Simulation summary

## beta-gallium selenide [P6$_{3}$/mmc, hexagonal], ε_[1$\bar{1}$00] = +1.5%, uniaxial
HSE06+D3 results
theoretical E$_{g}$: 1.78 eV
experiment: unstrained GaSe (P63/mmc): band gap 2.0 eV

## Th5Pt4Cd [Pmmm]
r2SCAN results
shear modulus of elasticity: 25 GPa
elastic modulus (E): 68 GPa

## Sc$_{3}$FeSi$_{3}$ [C2/m, monoclinic], (100) surface, a half layer of Sc termination above a half layer of Si, a half layer of Si, a half layer of ScFe, a half layer of ScFe, a half layer of Si, Si, Sc, a half layer of Si, a half layer of Sc and Sc
r2SCAN results
mean in-plane tensile surface stress: 0.5 N/m

## La$_{3}$IrGe$_{3}$ [C2/m, monoclinic]
r2SCAN results
DOS at E$_{F}$ with SOC: 0.65 per eV per atom

## VNi$_{9}$Sn$_{2}$ [P4/mmm, tetragonal]
r2SCAN results
distance between nearest nickel atoms: 2.45 Å
nearest-neighbour V–Ni distance: 2.45 Å
nearest-neighbour Ni–Sn distance: 2.58 Å

## M-niobium(V) oxide, ε_[110] = -1%, uniaxial
HSE06 results
average transverse strain: 0.202 %

## Hf$_{3}$Zr$_{3}$MnSn$_{2}$ [P31m, trigonal], neutral Mn-on-Zr antisite, 27-atom cell, chemical potentials of the pure elements
r2SCAN results
defect formation enthalpy ΔH$_{f}$: 0.35 eV

## Ga$_{3}$AlO$_{6}$ [R$\bar{3}$, rhombohedral], O interstitial, at the chemical potential limit most favorable to the defect
r2SCAN with HSE06 band edges results
E$_{f}$(q = +2, E$_{F}$ = E$_{VBM}$): 2.23 eV
E$_{f}$(q = +1, E$_{F}$ = E$_{VBM}$): 2.98 eV
E$_{f}$(q = 0, E$_{F}$ = E$_{VBM}$): 4.38 eV
E$_{f}$(q = -1, E$_{F}$ = E$_{VBM}$): 8.18 eV
E$_{f}$(q = -2, E$_{F}$ = E$_{VBM}$): 11.34 eV

## rubidium tellurite [C2/m, monoclinic]
HSE06 results
theoretical smallest direct gap: 4.97 eV
theoretical energy gap including spin-orbit interaction: 4.83 eV
density: 3.98 g cm⁻³
decomposition energy (negative if stable): 10 meV/atom

## K$_{2}$Na$_{2}$LiReO$_{6}$ [C2/m, monoclinic]
r2SCAN results
V$_{zz}$ at the K nucleus: 4.03 ×10²¹ V/m²
quadrupole asymmetry parameter for potassium: 0.10
absolute value of the nuclear quadrupole coupling constant of potassium: 5.87 MHz
highest nuclear quadrupole resonance frequency of potassium: 2.94 MHz
V$_{zz}$ at the Na nucleus: 1.24 ×10²¹ V/m²
quadrupole asymmetry parameter for sodium: 0.86

## non-crystalline InSiSnO$_{x}$ (In:Si:Sn = 74:18:8)
r2SCAN+rVV10 results
remark: a learned potential made the glass
average BEC of In: 3.28 e
average BEC of O: -2.04 e
average BEC of Si: 3.31 e
average BEC of Sn: 3.95 e

## AgZnGa$_{2}$ [C2/c, monoclinic]
r2SCAN results
remark: metallic, and in good metals electrons carry most of the heat
ratio of bulk to shear moduli (K/G): 4.81
longitudinal wave speed c$_{L}$: 3.39 km/s
speed of sound (transverse waves): 1.37 km/s
v$_{m}$: 1.55 km/s
characteristic Debye temperature Θ: 180 K
glass limit of κ$_{lat}$: 0.52 W m-1 K-1

## Sc$_{4}$VRu$_{5}$ [P4/mmm, tetragonal]
r2SCAN results
bare conduction-electron plasma energy E$_{p}$: 5.54 eV
lowest bare plasma energy over all polarisations: 3.78 eV
energy of the lowest-lying plasmon: 11.03 eV
solar absorptance α$_{s}$ (opaque): 40 %
daylight transmission at 10 nm thickness: 21 %
hyperbolic window width: 0.00 eV

## MoRu$_{8}$ [I4/mmm, tetragonal]
r2SCAN results
cell volume per atom: 13.8 Å³ per atom

## IrSiTe [P21/c]
HSEsol results
theoretical E$_{g}$: 1.63 eV

## TiTaFe$_{4}$Ge$_{2}$ [P4/mmm, tetragonal], double counting: fixed, bands: pbesol, kelvin: 600
PBEsol+DMFT at 600 K with a fixed double counting results
proportion of states on the magnetic ions at the poorer edge of the DMFT band gap, defined as 0 if the gap is absent or set by a broad band: 0.00 %

## PbSn$_{2}$I$_{6}$ [R$\bar{3}$m, rhombohedral]
r2SCAN+rVV10 results
V$_{zz}$ at the Pb nucleus: 0.75 ×10²¹ V/m²
quadrupole asymmetry parameter for lead: 0.00
V$_{zz}$ at the Sn nucleus: 0.84 ×10²¹ V/m²
quadrupole asymmetry parameter for tin: 0.00

## AlSiS3 [P-31m]
MPB, on r2SCAN+rVV10 with the gap of HSE06 results
minimum wavelength for anomalous GVD in a waveguide: 628 nm

## Al2SeSCl2 [Pm]
rev-vdW-DF2 results
cell volume per atom: 24.6 Å³ per atom

## UFeGeN [P4/nmm, tetragonal]
r2SCAN results
bare conduction-electron plasma energy E$_{p}$: 2.80 eV
lowest bare plasma energy over all polarisations: 2.25 eV
energy of the lowest-lying plasmon: 17.20 eV
solar absorptance α$_{s}$ (opaque): 50 %
daylight transmission at 10 nm thickness: 29 %
hyperbolic window width: 0.00 eV

## Sr$_{2}$Ir$_{3}$AgSn$_{4}$ [P$\bar{4}$m2, tetragonal]
r2SCAN results
CIELAB lightness L*: 79
CIE 1976 a* coordinate: -1
CIELAB b*: 11
C*: 11

## MgRh$_{2}$S$_{4}$ [Fd$\bar{3}$m, cubic]
PET-OMat-S (machine-learned potential) results
enthalpy of formation: -0.73 eV per atom

## Hf$_{2}$MoC$_{3}$ [P$\bar{3}$m1, trigonal]
WC results
remark: doubtful: it includes the strain energy of another functional's geometry
enthalpy of formation: -0.75 eV per atom

## LaMnTeO6 [C2/c]
r2SCAN+U results
unsigned on-site spin magnetic moment (Mn, w/ SOC): 3.36 Bohr magnetons
spin contribution to the total magnetic moment with SOC: 4.00 μB per formula unit

## CuAuS [Pbcm, orthorhombic]
r2SCAN results
theoretical E$_{g}$: 1.20 eV

## AuAlGeSe4 [I-4]
HSE06 results
stiffness matrix element C33: 59.39 GPa
stiffness matrix element C44: 27.89 GPa
polycrystalline Poisson's ratio ν (Hill average): 0.260
speed of sound (longitudinal, polycrystalline): 3.392 km/s
transverse acoustic velocity v$_{T}$ in polycrystalline form: 1.933 km/s
Debye temperature Θ$_{D}$ from the average sound velocity: 218.5 K

## Sc4Ir7Si6 [Im-3m]
r2SCAN results
Ir d-projected density of states at the Fermi level: 0.4053 per eV per Ir atom

## Zr6IrSn [Pm-3]
r2SCAN results
⟨q$_{Bader}$⟩(Zr): 0.74 e
⟨q$_{Bader}$⟩(Ir): -2.77 e
⟨q$_{Bader}$⟩(Sn): -1.67 e

## non-crystalline SiLiYO$_{x}$ (Si:Li:Y = 68:21:11)
r2SCAN+rVV10 results
remark: a learned potential made the glass
average BEC of Li: 1.06 e
average BEC of O: -1.70 e
average BEC of Si: 3.19 e
average BEC of Y: 3.53 e

## Ta$_{2}$ZrS$_{2}$Se$_{4}$ [P3m1, trigonal]
LDA results
DOS near E$_{F}$ (about ±0.2 eV): 0.609 states/eV per atom

## Fe$_{2}$GeO$_{5}$ [P$\bar{1}$, triclinic]
r2SCAN+U results
total magnetic moment per atom: 0.00 μ_B/atom

## Sr2H3I [P-3m1], (10-10) surface, ending in half a plane of HI over SrH, from the bulk band edges
r2SCAN results
surface ionization energy: 4.59 eV